DFT results

1. LaNiIn3 (I4mm): r²SCAN volume 23.6 Å³ per atom
2. monoclinic Li$_4$TiIrO$_6$ (C2), 193Ir Mössbauer spectroscopy: r²SCAN chemical isomer shift of Ir relative to iridium metal -0.99 mm/s
3. Ni3Ti-type HfPt$_3$: r²SCAN g(E$_F$) 0.089 per eV per atom
4. orthorhombic BaCaAuSi$_3$ (Fmmm): r²SCAN electric field gradient V$_{zz}$ at Ba -5.01 ×10²¹ V/m², asymmetry parameter η of the Ba EFG tensor 0.70, size of the Ba NMR quadrupolar coupling C$_Q$ 28.6 MHz, highest-frequency Ba NQR line 15.4 MHz, electric field gradient V$_{zz}$ at Ca 0.61 ×10²¹ V/m², asymmetry parameter η of the Ca EFG tensor 0.11
5. cubic Mg$_{27}$Te$_{17}$Se$_6$S$_4$ (F-43m): a hybrid's calculation of manganese's light (HSE06 ΔSCF on r2SCAN+U's structure, scaled to measurement) luminescence energy of divalent manganese 2.47 eV
6. hexagonal Mn$_2$GeC(10-10) surface (P6$_3$/mmc), terminated by Ge (out of Mn$_2$Ge), with 2 Mn (out of Mn$_2$Ge) and 2 C beneath: r²SCAN surface energy σ 1.35 J/m2
7. trigonal Y$_2$HfAs$_3$ (P-3m1): r²SCAN elastic stiffness C11 180 GPa, elastic stiffness C12 47.8 GPa, elastic stiffness C13 64.3 GPa, elastic stiffness C33 166 GPa, elastic stiffness C44 83.5 GPa, elastic stiffness C14 25.3 GPa
8. monoclinic Sc$_6$InGa$_2$S$_3$ (C2/m): HSE06 computed E$_{gap}$ 0.00 eV